Calculations on Ca₂Mg₂Zn₁₅ (R-3m) with r²SCAN yield a formation energy of -0.2 eV per atom.
With r2SCAN with HSE06 band edges, we obtain for interstitial Si in K2NiF4-type calcium orthosilicate (I4/mmm) (at the defect's most favorable μ limit) a formation energy with Fermi level at valence band top (charge +4) of -5.91 eV, a formation energy with Fermi level at valence band top (charge +1) of 4.93 eV, a formation energy with Fermi level at valence band top (charge 0) of 8.28 eV and a formation energy with Fermi level at valence band top (charge -1) of 12.06 eV.
Calculations on C14H18Cl2N2PdS2 (P21/c) with r2SCAN+rVV10 yield an electrons per atom (filled shells, C 2p) of 2.9, a band centre from the valence band top (filled shells, C 2p) of -5.33 eV, an electrons per atom (filled shells, S 3p) of 3.9, a band centre from the valence band top (filled shells, S 3p) of -2.99 eV, an electrons per atom (filled shells, Cl 3p) of 5.5 and a band centre from the valence band top (filled shells, Cl 3p) of -2.77 eV.
Calculations on a Cl monovacancy in Na₃DyCl₆ (P2₁/c) (Wyckoff position 4e at (0.25, 0.69, 0.42)) with r2SCAN+rVV10 with HSE06 band edges yield an emission width at 300 K (hole capture at charge 0) of 0.65 eV.
With r2SCAN with spin–orbit coupling, we obtain for BaZnAsF (P4/nmm) (remark: The undoped crystal's own electrons and holes change the coefficient by 10 μV/K or more up to 10¹⁸ per cm³ at 600 K and up to 10¹⁹ at 900 K, and the second set's often at heavier doping and lower temperature too. Those values, of which some even have their sign reversed, hang on the gap, and on giving electrons and holes the same relaxation time. r2SCAN usually makes a gap too narrow. HSE06 gives these bands a gap of 0.91 eV) a undoped conductivity over relaxation time (300 K) of 0.00017 ×10¹⁸ per Ω m s, a undoped conductivity over relaxation time (600 K) of 0.054 ×10¹⁸ per Ω m s and a undoped conductivity over relaxation time (900 K) of 0.47 ×10¹⁸ per Ω m s.
With r2SCAN+U+rVV10 shifted to the HSE06 gap, we obtain for NaTlFe₂Cl₈ (C2/m) a refractive index at 589 nm (nearly perpendicular to the bc plane) of 1.85, a refractive index at 589 nm (along b) of 1.88 and a refractive index at 589 nm (at 9° from c) of 1.93.
Measurements on VSi2 (P6222) find a volume of 12.82 Å³/atom (diffraction). With r²SCAN, we obtain for C40 vanadium disilicide a volume of 13 Å³ per atom.
Calculations on PtSeO₃ (C2/m) with HSE06+D3 yield a formation energy of -0.5 eV per atom.
In experiments on LiH (Fm-3m), the volume is 8.45 Å³/atom (diffraction). With r²SCAN, we obtain for rock-salt lithium hydride a volume of 8 Å³ per atom.
Calculations on (NH4)2Pt(C2O4)2·2H2O (P21/c) with r2SCAN+rVV10 yield an energy above hull of 92 meV/atom, a cohesive energy of 4.45 eV/atom, a density of 2.79 g/cm³ and a formation energy with spin-orbit coupling of -0.897 eV/atom.
With r²SCAN, we obtain for Tm₂Co₃Ga₉ (Cmcm) a plasma frequency of 2.98 eV, a rms Fermi velocity of 3.92 ×10⁵ m/s, a resistivity times mean free path of 23.3 ×10⁻¹⁶ Ω m², a lowest plasma frequency of 2.27 eV, a highest plasma frequency of 3.35 eV and a resistivity times mean free path along best axis of 18.9 ×10⁻¹⁶ Ω m².
Calculations on Al at the Mg position in chalcopyrite magnesium silicon arsenide (at the defect's most favorable μ limit) with r2SCAN with HSE06 band edges (remark: further charges may be stable) yield a formation energy with Fermi level in mid gap of 0.50 eV.
When CsBi3Se5 (Pnma) is measured, a = 22.74, b = 4.171, c = 12.472 Å (293 K, diffraction, on the paper's own axes). Calculations on CsBi3Se5 (Pnma) with PBE0 yield a lattice constant a of 23.064 Å, a lattice constant b of 4.178 Å and a lattice constant c of 12.481 Å.
Calculations on Y₂FeNiSi₄ (Amm2) with r²SCAN yield a mean Bader charge (Y) of 1.69 e, a mean Bader charge (Fe) of -0.69 e, a mean Bader charge (Ni) of -0.97 e and a mean Bader charge (Si) of -0.43 e.
Calculations on titanite-type CaAlTaO₅ with r²SCAN yield an elastic constant (C44) of 43.5 GPa, an elastic constant (C55) of 104 GPa, an elastic constant (C66) of 17.4 GPa, an elastic constant (C15) of 49.0 GPa, an elastic constant (C25) of 9.1 GPa and an elastic constant (C35) of -18.0 GPa.
Calculations on Ba₂GaTiSe₅ (Cmc2₁) with r2SCAN+rVV10 yield a magnetic moment of 0.0 μB per atom.
With HSE, we obtain for KTlCdBr6 (P312) a calculated least direct gap of 2.68 eV, a calculated band gap with spin-orbit coupling of 2.46 eV and a calculated least direct gap with spin-orbit coupling of 2.53 eV.
Calculations on enargite-type copper selenophosphate with r²SCAN yield an electronic permittivity by r2SCAN of 12.42.
With r²SCAN, we obtain for TaMoB2 (Amm2) a field gradient Vzz (Ta) of 2.78 ×10²¹ V/m², a field gradient's asymmetry (Ta) of 0.39, a quadrupole coupling size (Ta) of 213 MHz, a highest NQR line (Ta) of 45.0 MHz, a field gradient Vzz (Mo) of -3.07 ×10²¹ V/m² and a field gradient's asymmetry (Mo) of 0.91.
With HSE, we obtain for Ba₃Ga₁₀GeO₂₀ (C2/m) an electronic permittivity of 3.29, a refractive index of 1.81, a birefringence of 0.028, a reflectance below the gap of 0.083 and an electronic polarisability of 46.7 Å³ per formula unit.
With r2SCAN+U, we obtain for Li₄CrF₇ (F-43m) a calculated least direct gap of 3.93 eV.
With r²SCAN, we obtain for La₂ReOs₂B₅ (C2) a volume of 15 Å³ per atom.
With GGA-PBEsol, we obtain for Ta₂WSi₂ (P4/mbm) a bulk modulus of 239 GPa.
Calculations on Ti on Mg's site in MgTi2O2(PO4)2 (P21/c) with DD-RSH-CAM (remark: further charges may be stable) yield a transition level above valence band (+2/+1) of 3.38 eV, a transition level below conduction band (+2/+1) of 3.76 eV, a transition level above valence band (+1/0) of 6.44 eV and a transition level below conduction band (+1/0) of 0.70 eV.